Computed values

1. BrCl3Na4 [No. 38]: r²SCAN volumetric mass density 1.811 g/cm3, average nearest-neighbor distance 2.687 Å, average nearest-neighbor distance around Br (CN = 4) 2.810 Å, average nearest-neighbor distance around Cl (CN = 4) 2.685 Å
2. AgSe3ThTl [No. 63], 300 K: r2SCAN+rVV10 κ_L 0.57 W m-1 K-1, κ_lat without phonon-isotope scattering 0.57 W m-1 K-1, phonon thermal conductivity for a grain size of 100 nm 0.52 W m-1 K-1, phonon thermal diffusivity D_ph 0.39 mm²/s, volumetric specific heat at constant volume 1.45 MJ/(m³ K), heat-capacity-weighted anharmonic linewidth (% of frequency) 4.6
3. ferberite (FeWO4) [P2/c]: PBE+U site-resolved spin magnetic moment of Fe 3.43 μ_B [measured: ordered moment 4.75 μB (for Fe, 30 K, neutron powder diffraction)]
4. Ag2In9La3 [No. 71]: r²SCAN Bader partial charge averaged over La sites 1.38 e, Bader partial charge averaged over Ag sites -0.56 e, Bader partial charge averaged over In sites -0.34 e
5. RuY [No. 166]: PET-OMAD-S (machine-learned potential) cell volume per atom 19.5 Å³ per atom
6. InPtU [No. 189], biaxial ε_∥ = +3%, (10-10) plane: PBEsol D(E) averaged from about 0.2 eV below to about 0.2 eV above E_F 2.191 states/eV per atom, spin polarization near the Fermi level 76.01 %, largest atomic spin magnetic moment 1.975 μ_B, strain-induced change in total energy 18.49 meV atom⁻¹, average of the two in-plane principal stresses (tension taken as positive) 4.362 GPa
7. Cr3Fe2Se8 [No. 160]: PBEsol D(E) averaged from about 0.4 eV below to about 0.4 eV above E_F 0.674 states/eV per atom, spin polarization near the Fermi level 7.99 %, largest atomic spin magnetic moment 2.776 μ_B
8. BNi2Pd [No. 63]: r²SCAN cell volume per atom 10.3 Å³ per atom
9. allabogdanite (Fe2P) [Pnma]: r²SCAN largest atomic magnetic moment 2.72 μ_B, magnetisation μ_0M 1.07 T, abs((N_↑ − N_↓)/(N_↑ + N_↓)) at E_F 50 %, energy of the lowest non-ferromagnetic order relative to the ferromagnetic state 126 meV per magnetic atom [measured: Fe2P (P-62m): ordered moment 0.92 μB (single crystal, for Fe, 77 K, polarized neutron diffraction at liquid-nitrogen temperature), saturation moment per atom 0.98 μB (single crystal, 4.2 K, magnetization along the principal axes)]
10. ThAl4C4 [I4/m]: HSE06+SOC ratio of a-axis electrical conductivity to relaxation time at room temperature without doping 0.0025 ×10¹⁸ per Ω m s, ratio of a-axis electrical conductivity to relaxation time at 600 K without doping 0.21 ×10¹⁸ per Ω m s, ratio of a-axis electrical conductivity to relaxation time at 900 K without doping 1.2 ×10¹⁸ per Ω m s, intrinsic σ/τ along c at room temperature 0.0033 ×10¹⁸ per Ω m s, intrinsic σ/τ along c at 600 K 0.32 ×10¹⁸ per Ω m s, intrinsic σ/τ along c at 900 K 2.0 ×10¹⁸ per Ω m s
11. C9H14Br2O2 [No. 2]: r2SCAN+rVV10 ΔE_f -0.25 eV per atom
12. hcp Co [No. 194]: PBEsol net magnetization 1.57 μ_B/atom [measured: saturation moment per atom 1.715 μB (single crystal, Magnetic balance from -183 degC up)]
13. BiBr6LiMn [No. 163]: r2SCAN+U+rVV10 shifted to the HSE06 gap RI at 589 nm (polarization ⊥ c) 2.24, index of refraction for c-polarized light (589 nm) 2.19
14. HfIn [No. 129]: PBEsol D(E) averaged from about 0.2 eV below to about 0.2 eV above E_F 0.685 states/eV per atom, ⟨v_F⟩ 4.253 10⁵ m/s, directionally averaged bare plasma frequency 4.871 eV, bare in-plane plasma frequency ω_p,ab 5.361 eV, direction-averaged resistivity scaling figure of merit (ρ_0λ) 12.50 10⁻¹⁶ Ω m², ρ_0λ within the basal plane 10.19 10⁻¹⁶ Ω m²
15. hexagonal BN(0001)/1L-ZrS2 junction: r2SCAN+rVV10 (remark: an idealized interface; this method failed its lab check) relaxed-ion interfacial 1/C 7.0 m²/F, extra SiO₂-equivalent thickness with electronic and lattice screening 2.4 Å
16. Ba4GeN4 [P-1]: r²SCAN energy above hull (E_hull) 44 meV atom⁻¹, E_coh 4.12 eV per atom, volumetric mass density 6.01 g/cm3
17. VNi6In [P4/mmm]: PBEsol lowest q = 0 optical phonon frequency ν_opt (minus sign if imaginary) 119.0 cm-1
18. FeGaMnRu [No. 8]: r²SCAN cell volume per atom 13.2 Å³ per atom
19. K2O6PuTm [No. 225]: r²SCAN electron density-of-states effective mass 21 m₀, effective density of states at the conduction band edge at room temperature 2.4e+21 cm⁻³, gap to the next-higher conduction band in the same spin channel 0.00 eV, hole effective mass 5.8 m₀, density of states effective mass of holes 29 m₀, 300 K effective density of valence-band states N_V 3.9e+21 cm⁻³
20. Pt2MnIn [I4/mmm]: r2SCAN+SOC local orbital moment on Pt for spin quantisation along the a axis 0.022 μ_B
21. Au2Cu2Ga [No. 36]: r²SCAN DOS at the Fermi level 0.28 per eV per atom
22. B6CrInO18Sr6 [No. 148], 300 K: r2SCAN+U median free path ℓ of the phonons that carry heat 26 nm, median velocity of the phonons responsible for heat conduction 3.2 km/s, median lifetime of heat-carrying phonons 7.3 ps
23. Al2GaP3 [No. 9], magnesium substituting for gallium: HSE06 acceptor ionization energy (0/-1) 0.08 eV, E_CBM - E(0/-1) 2.21 eV
24. Fe2LuO4 [No. 6]: r2SCAN+U and HSE06 maximum longitudinal piezoelectric stress coefficient 3.39 C m⁻², longitudinal d_max 24.5 pC/N, largest shear piezoelectric strain coefficient 36.6 pC/N, hydrostatic charge coefficient d_h (absolute value) 12.2 pC/N, longitudinal g_max 51.6 mV m/N, maximum thickness-mode electromechanical coupling coefficient k_t² 13.5 %
25. Y2ScCu3O6 [C2/m]: MACE-MPA-0 (machine-learned potential) ΔE_f -2.49 eV per atom
26. CrCuPt2 [No. 123]: r²SCAN partial DOS of Cr 3d states at E_F per eV and Cr atom 0.70, partial DOS of Pt 5d states at E_F per eV and Pt atom 0.32, partial DOS of Cu 3d states at E_F per eV and Cu atom 0.12
27. CILaN2 [No. 11]: LDA (remark: doubtful) hole conductivity effective mass (directional harmonic mean) 0.541 m₀
28. AsPTiZr [No. 187]: r²SCAN DOS at the Fermi level 0.33 per eV per atom
29. CuSe2Y [No. 12], interstitial hydrogen, at the allowed chemical potentials that minimize its formation energy: r2SCAN with HSE06 band edges defect formation energy at the valence band maximum (q = +1) 1.06 eV, defect formation energy at the valence band maximum (q = 0) 2.10 eV, defect formation energy at the valence band maximum (q = -1) 2.85 eV
30. α-O8P2Sr3 [No. 166], oxygen self-interstitial: r2SCAN with HSE06 band edges (remark: further charges may be stable) no-phonon line energy for electron trapping by the defect in charge state 0 3.99 eV, lattice reorganization energy λ (e⁻ capture, initial q = 0) 3.97 eV
31. Pd3In [Pm-3m]: mBEEF D(E) averaged from about 0.2 eV below to about 0.2 eV above E_F 0.783 states/eV per atom, ⟨v_F⟩ 3.690 10⁵ m/s
32. Ac2CuO4 [I4/mmm]: r2SCAN+U energy above hull (E_hull) 0.0 meV atom⁻¹, volumetric mass density 9.44 g/cm3, E_form (SOC) -2.898 eV per atom